Measured properties

## LuCuB5O10 (Iba2, Z = 4, diffraction)
Experimental results
volume of the conventional unit cell: 659.5 Å³

## GePtSe (Pca21, 12 atoms per cell, diffraction)
Experimental results
volume of the conventional unit cell: 218.8 Å³

## TlPH2O3 (Pna21, Z = 4, 150 K, diffraction)
Experimental results
volume of the conventional unit cell: 395.9 Å³

## Cs13Nb2In6As10 (P-1, Z = 1, 293 K, diffraction)
Experimental results
volume of the conventional unit cell: 1142 Å³